formula & space group & system & functional & remark & result & lab value \\
\hline
yttrium scandium sulfide (YSc$_4$S$_5$) & No. 71 & - & r2SCAN & - & formation enthalpy -2.1 eV per atom & - \\
elpasolite HoNaRb$_2$F$_6$ & - & - & r2SCAN & - & B$_0$ 42 GPa & - \\
CaAg(010) contact on Cs$_2$O(0001) & - & - & r2SCAN+rVV10 with HSE06 band edges & this method failed a lab check: a barrier's change between two metals on one substrate & electron injection barrier 1.55 eV; hole injection barrier 0.718 eV & - \\
samarium thorium sulfide (Sm$_2$ThS$_5$) & No. 62 & - & r2SCAN & - & incompressibility K 76.6 GPa & - \\
Sc$_2$O$_2$S & No. 194 & Cl atom occupying an O lattice site, growth conditions giving the lowest defect formation energy & r2SCAN with HSE06 band edges & further charges may be stable & E$_f$(q = +1, E$_F$ = E$_{VBM}$) 0.43 eV & - \\
Zn$_5$Al$_7$ intermetallic & No. 25 & - & r2SCAN & - & real dielectric function ε$_1$(633 nm) -30; absorptive part ε$_2$ of the complex permittivity for 633 nm light 36 & - \\
palladium telluride (PdTe$_2$) & No. 58 & - & optB88-vdW & - & volume 27 Å3/atom & PdTe2 (P-3m1): volume = 23.90 Å³/atom (113 K, diffraction) \\
Zr$_3$NiRh$_2$Ga$_3$ intermetallic & No. 189 & - & r2SCAN & - & calculated band gap 0.0 eV & - \\
Au$_2$In$_3$Ag intermetallic & No. 160 & - & r2SCAN & - & density of states within about 0.2 eV of the Fermi energy 0.313 states/eV per atom; ħω_p (directional average) 7.013 eV; Drude ħω_p (ab-plane component) 7.282 eV; c-axis Drude plasma frequency 6.442 eV; (ρλ)_avg over directions 12.25 10⁻¹⁶ Ω m²; in-plane ρ$_0$ × λ (⊥ c) 11.36 10⁻¹⁶ Ω m² & - \\
NiY$_6$Si$_2$S$_{14}$ & No. 143 & T/K = 600 & r2SCAN & - & phononic part of the thermal conductivity 1.0 W m⁻¹ K⁻¹; lattice thermal conductivity κ$_{pure}$ of isotopically pure material 1.0 W m⁻¹ K⁻¹; κ$_L$ at 100 nm grain size 0.90 W m⁻¹ K⁻¹; phonon thermal diffusivity D$_{ph}$ 0.53 mm²/s; constant-volume heat capacity 1.95 MJ/(m³ K); anharmonic linewidth/frequency (heat-capacity-weighted, %) 4.4 & - \\
calcium ruthenium silicide (CaRu$_2$Si$_2$) & No. 139 & - & r2SCAN & - & mean Bader atomic volume of calcium 12.8 Å³; mean Bader atomic volume of ruthenium 20.7 Å³; mean Bader atomic volume of silicon 15.0 Å³ & - \\
Cs$_5$TlPb$_8$ intermetallic & No. 166 & - & r2SCAN & - & mean Bader atomic volume of cesium 43.6 Å³; mean Bader atomic volume of thallium 34.5 Å³; mean Bader atomic volume of lead 47.0 Å³ & - \\
Ti$_2$NbIr intermetallic & No. 131 & - & r2SCAN & - & absorption cross section per particle volume (C$_{abs}$/V) for a small sphere immersed in water, 400 to 700 nm 13 μm²/μm³; absorption cross section per particle volume (C$_{abs}$/V) for a small sphere immersed in water, 700 to 1350 nm 3.3 μm²/μm³ & - \\
rubidium europium molybdenum oxide (RbEuMo$_2$O$_8$) & No. 126 & - & r2SCAN & - & closest Mo–O contact distance 1.77 Å; closest Eu–O contact distance 2.42 Å; closest Rb–O contact distance 3.06 Å & - \\
scandium palladium phosphide (ScPd$_7$P$_2$) & No. 139 & - & r2SCAN & - & real dielectric function ε$_1$(633 nm) 3.1; absorptive part ε$_2$ of the complex permittivity for 633 nm light 28 & - \\
AlCdSbS & No. 160 & - & HSE06 & - & calculated band gap 1.0 eV & - \\
Sr$_2$Pd$_3$AuBi$_4$ intermetallic & No. 115 & - & r2SCAN+rVV10 & - & electronic density of states at the Fermi level N(E$_F$) 0.41 per eV per atom & - \\
Mg$_3$BN$_3$ & No. 123 & - & HSE06 & - & formation enthalpy -0.8 eV per atom & - \\
HfTi$_2$ intermetallic & No. 191 & - & r2SCAN & The state that began with all its spins parallel has lost its moments, and lies 15 meV per spin above this order in r2SCAN, which is far less than parallel spins do in the model. So its spins don't follow the model, and none of these values can be relied on & antiferromagnetic-to-paramagnetic transition temperature 452 K; T$_{MFA}$ 551 K; total magnon bandwidth W$_{mag}$ 540 meV; slowest magnon speed 110 km s⁻¹ & - \\
Mg$_2$RhAu intermetallic & No. 123 & Cu atom occupying an Au lattice site, 1/8 substitution & rVV10+SOC & - & density of states within about 0.4 eV of the Fermi energy 0.320 states/eV per atom & - \\
ZnSrAsF & No. 129 & F-on-As antisite defect, growth conditions giving the lowest defect formation energy & r2SCAN with HSE06 band edges & further charges may be stable & formation energy with the Fermi level at midgap 1.84 eV & - \\
magnesium cadmium zinc telluride (MgCd$_3$Zn$_2$Te$_6$) & No. 156 & - & WC & - & calculated lowest direct bandgap 0.844 eV & - \\
vanadium germanide (V$_5$Ge$_3$) & No. 140 & isolated Ru impurity & r2SCAN & it replaces V & solution enthalpy at the solid solubility limit 0.16 eV; change in volume on solute incorporation 2.2 Å³ per solute atom & - \\
La5Cu2Au5 & C2/m & - & r2SCAN & - & calculated band gap 0.0 eV & - \\
Ti4Ru7Sb6 & Im-3m & - & r2SCAN & - & absorption cross section per particle volume (C$_{abs}$/V) for a small sphere immersed in water, 400 to 700 nm 10 μm²/μm³; absorption cross section per particle volume (C$_{abs}$/V) for a small sphere immersed in water, 700 to 1350 nm 3.5 μm²/μm³ & - \\
Mg2Ag8Sn & C2/m & - & r2SCAN & - & electronic density of states at the Fermi level N(E$_F$) 0.26 per eV per atom & - \\
tantalum titanium carbide (Ta$_2$Ti$_4$C$_3$) & No. 156 & - & LDA & - & density of states within about 0.2 eV of the Fermi energy 0.987 states/eV per atom & - \\
copper manganese tin sulfide (CuMn$_3$Sn$_2$S$_8$) & No. 160 & - & r2SCAN & - & vibrational free energy at 50 K 35 meV atom⁻¹; vibrational free energy at 100 K 31 meV atom⁻¹; vibrational free energy at 200 K 14 meV atom⁻¹; vibrational free energy at 298 K -13 meV atom⁻¹; vibrational free energy at 600 K -140 meV atom⁻¹; vibrational free energy at 1000 K -367 meV atom⁻¹ & - \\
ordered Mg$_{0.8}$Zn$_{0.2}$O & No. 12 & Mg vacancy, 4i position, fractional coordinates 0.2, 0, 0.8 & r2SCAN with HSE06 band edges & - & zero-phonon energy for electron capture at a centre of charge -1 3.75 eV; structural relaxation energy after a defect of charge -1 captures an electron 0.85 eV; mean phonon energy of the q → q − 1 electron-capture transition with q = -1 71 meV; lower bound on the Huang–Rhys factor S for electron capture in charge state -1 12.0; classical electron capture barrier ΔE$_b$ (initial charge -1) 2.46 eV; emission peak energy for radiative electron capture in charge state -1 2.89 eV & - \\
TiO$_2$(100) (P4$_2$/mnm)/PbCl$_2$(100) stack, coincidence cell 2 & - & - & r2SCAN+rVV10 & - & work of separation 0.394 J m⁻²; closest atomic contact across the interface 2.55 Å; interface dipole 0.176 eV & - \\
RuAl(110) deposited on ZrSiO$_4$(100) & - & - & r2SCAN+rVV10 & this method failed its lab check & work of separation 1.03 J m⁻²; work of adhesion (capped at twice the metal surface energy) 1.03 J m⁻²; contact angle θ 128 degrees & - \\
Zn$_4$Cd$_2$S$_5$Te & No. 143 & -1.5% equibiaxial strain in (0001) & r2SCAN & - & volume 22 Å3/atom & - \\